Computed values

| compound | symmetry | lab value | theory | calculated bandgap energy [eV] |
|---|---|---|---|---|
| monoclinic MnBiO$_3$ | C2/c, #15 | band gap = 0.9 eV (monoclinic distorted perovskite, powder, soft X-ray emission and absorption) | hybrid DFT (HSE06) | 1.41 |